Task: estimate the r2SCAN+rVV10 result for NaPbInTe3 (space group P2_1/m).
Answer: E_hull 76 meV/atom, atomization energy per atom 2.97 eV per atom, crystal density 5.39 g/cc and DFT+SOC formation energy -0.543 eV per atom

Task: estimate the r2SCAN+rVV10 result for C6H19N7O4 (space group P-1).
Answer: E_hull 56 meV/atom, atomization energy per atom 4.25 eV per atom and crystal density 1.32 g/cc

Q: What does r2SCAN+U+rVV10 give for Cs2PbFeCl6 (space group Immm)?
A: The E_hull is 15 meV/atom, the crystal density is 4.13 g/cc and the DFT+SOC formation energy is -1.705 eV per atom.

Task: estimate the r2SCAN+rVV10 result for Bi2Ge2Se5 (space group P-3m1).
Answer: E_hull 41 meV/atom, atomization energy per atom 3.28 eV per atom, crystal density 6.83 g/cc and DFT+SOC formation energy -0.254 eV per atom

Task: estimate the r2SCAN+rVV10 result for bismuth(III) selenide (space group P2_1/m).
Answer: E_hull 13 meV/atom, atomization energy per atom 3.07 eV per atom, crystal density 7.12 g/cc and DFT+SOC formation energy -0.319 eV per atom
Experimentally, Bi2Se3 (R-3m) has a cohesive energy of 2.62 eV per atom (heats of formation), a density of 7.51 g/cm³ (298 K) and a formation enthalpy of -0.289 eV per atom (at 298 K, by electromotive force measurements).

Task: estimate the r2SCAN+rVV10 result for PbMg2Cl6 (space group P-31m).
Answer: E_hull 23 meV/atom, atomization energy per atom 3.57 eV per atom, crystal density 3.49 g/cc and DFT+SOC formation energy -1.915 eV per atom

Task: estimate the r2SCAN meta-GGA result for Ba(BF4)F (space group Amm2).
Answer: E_hull 18 meV/atom, atomization energy per atom 5.44 eV per atom and crystal density 4.20 g/cc

Task: estimate the r2SCAN meta-GGA result for BaZr(PO4)2 (space group P-3).
Answer: E_hull 0.0 meV/atom, atomization energy per atom 6.18 eV per atom and crystal density 3.96 g/cc

Task: estimate the r2SCAN+rVV10 result for SiBr2Cl2 (space group C2/c).
Answer: E_hull 9 meV/atom, atomization energy per atom 3.27 eV per atom and crystal density 2.82 g/cc

Q: What does r2SCAN+rVV10 give for Cs2SrSn2Se4 (space group C2/m)?
A: The E_hull is 11 meV/atom, the atomization energy per atom is 3.63 eV per atom, the crystal density is 4.87 g/cc and the DFT+SOC formation energy is -1.270 eV per atom.

Task: estimate the r2SCAN+U result for KNiAsO4·H2O (space group Pmn2_1).
Answer: E_hull 3 meV/atom and crystal density 3.68 g/cc

Task: estimate the r2SCAN+rVV10 result for C3H10Cd2N2Se2 (space group Cmc21).
Answer: E_hull 54 meV/atom, atomization energy per atom 3.70 eV per atom and crystal density 3.19 g/cc